According to r2SCAN, BaGeRh2Sn in I4mm has an interband part of Im ε(ω) at a photon energy of 0.5 eV of 23, an interband part of Im ε(ω) at a photon energy of 0.75 eV of 25, an interband part of Im ε(ω) at a photon energy of 1 eV of 21, an interband part of Im ε(ω) at a photon energy of 1.25 eV of 20, an interband part of Im ε(ω) at a photon energy of 1.5 eV of 27 and an interband part of Im ε(ω) at a photon energy of 2 eV of 14. At the r²SCAN+rVV10 level, FrK2Ag3Sb2 in R-3m shows a number of electrons in occupied 3p states per K atom of 6.0, a band center ε_3p − E_VBM of occupied K states of -14.41 eV, a number of electrons in occupied 4d states per Ag atom of 9.9, a band center ε_4d − E_VBM of occupied Ag states of -3.92 eV, a number of electrons in occupied 5s states per Sb atom of 1.7 and a band center ε_5s − E_VBM of occupied Sb states of -8.30 eV. At the r²SCAN+U level, CoGeLi4O6 in C2 shows a mean atomic volume of 8.2 Å3/atom. At the r2SCAN level, F5LiTi in Immm shows an electron m* (∥ a) of 1.6 m_0, a b-axis electron effective mass of 11 m_0 and an electron effective mass along c of 16 m_0. At the HSE06 level, the (001) surface of IrGa3 in P42/mnm (ending in half a plane of Ga over IrGa, from the bulk band edges) shows a surface EA of 3.77 eV. According to r²SCAN with HSE06 band edges, the rubidium vacancy in NZP-type O12P3RbZr2 (remark: further charges may be stable) has a (0/-1) acceptor level above the valence band of 1.20 eV and a (0/-1) acceptor level below the conduction band of 5.12 eV. According to HSE06, CoO6V2 in Amm2 has a size of the largest magnetic moment inside any cobalt atomic sphere of 2.56 μB. As measured, CoO6V2 (C2/m) has an ordered moment of 4.77 μB (for Co, including a large orbital part, at 4 K, by neutron diffraction, on a powder). At the r²SCAN shifted to the HSE06 gap level, Ag2O7W2 in P-1 shows a direct optical absorption onset E_onset at 1 μm⁻¹ of 3.13 eV, a calculated absorption onset relative to the band gap of 0.27 eV, a direct optical absorption onset E_onset at 10 μm⁻¹ of 3.65 eV, a direct absorption coefficient at 589 nm of 0.00 per μm and a η_max of an ideal 0.5 μm thick solar cell (direct transitions only) of 3.2 %. At the r²SCAN+rVV10 level, Ba3InS6Y in R-3c shows an In–S nearest-neighbor distance of 2.63 Å, an Y–S nearest-neighbor distance of 2.76 Å and a Ba–S nearest-neighbor distance of 3.16 Å. According to r2SCAN, BiGa4 in Imma has a N(EF) with SOC of 0.36 per eV per atom. According to r2SCAN, F22Sr5Zr3 in P21212 (remark: signs depend on the cell's orientation) has a purely electronic Pockels coefficient r52 of 0.00 pm/V, a purely electronic Pockels coefficient r63 of 0.00 pm/V and a purely electronic Pockels coefficient r41 of 0.00 pm/V. At the HSE06+SOC level, Cd2OSe in I-42d shows an intrinsic conductivity normalised by the relaxation time τ at 600 K of 0.0025 ×10¹⁸ per Ω m s and an intrinsic conductivity normalised by the relaxation time τ at 900 K of 0.067 ×10¹⁸ per Ω m s.